Within r2SCAN meta-GGA, BaTe (space group Pm-3m) (at 3 GPa) is found to have a V/N of 35.4 Å3/atom. In experiments on BaTe (Fm-3m) at ambient pressure, the volume is 42.62 Å³/atom (diffraction).

Within r2SCAN meta-GGA, Ti2RhPtGa2 (space group P-6m2, No. 187) is found to have a V/N of 15.0 Å3/atom.

Ba4B11O20F (space group Cmc21) was studied in revPBE, where its V/N equals 13.0 Å3/atom. In the lab, it shows a volume of 12.04 Å³/atom (296 K, diffraction).

LiCaCoH6 (space group F-43m, No. 216) was studied in MACE-MPA-0 (machine-learned potential), where its V/N equals 8.7 Å3/atom.

MgNa2SiSe4 (space group Fmm2, No. 42) was studied in r2SCAN meta-GGA, where its V/N equals 27.3 Å3/atom.

K4(O2)F2 (space group Cmmm, No. 65) was studied in r2SCAN+rVV10, where its V/N equals 21.9 Å3/atom.

CdSe (space group P4_2/mnm, No. 136) was studied in r2SCAN+rVV10, where its V/N equals 29.8 Å3/atom. In experiments on CdSe (P63mc), the volume is 28.05 Å³/atom (diffraction).

FeOsRhGe (space group F-43m, No. 216) was studied in DFT (PBEsol), where its V/N equals 13.2 Å3/atom.

Within r2SCAN meta-GGA, VMoN (space group P4/nmm, No. 129) is found to have a V/N of 11.0 Å3/atom.

RhGa3 (space group Cmcm) was studied in r2SCAN meta-GGA, where its V/N equals 15.6 Å3/atom. In the lab, RhGa3 (Cmc21) shows a volume of 15.56 Å³/atom (diffraction).

Within HISS, Ti2In3 (space group P4/m, No. 83) is found to have a V/N of 19.5 Å3/atom.

CuPtAl2 (space group Cmmm) was studied in HSE06 hybrid DFT, where its V/N equals 13.8 Å3/atom.

Within r2SCAN+rVV10, BiSbPo (space group P3m1, No. 156) is found to have a V/N of 34.5 Å3/atom.

C2H6O2N4 (space group P2_1/c, No. 14) was studied in r2SCAN+rVV10, where its V/N equals 7.8 Å3/atom. Measurements on it find a volume of 7.96 Å³/atom (296 K, diffraction).

Within r2SCAN meta-GGA, Sc6GeP2Te3 (space group C2/m, No. 12) is found to have a V/N of 22.4 Å3/atom.

Within r2SCAN meta-GGA, MgZnPdF6 (space group P-31c, No. 163) is found to have a V/N of 12.0 Å3/atom.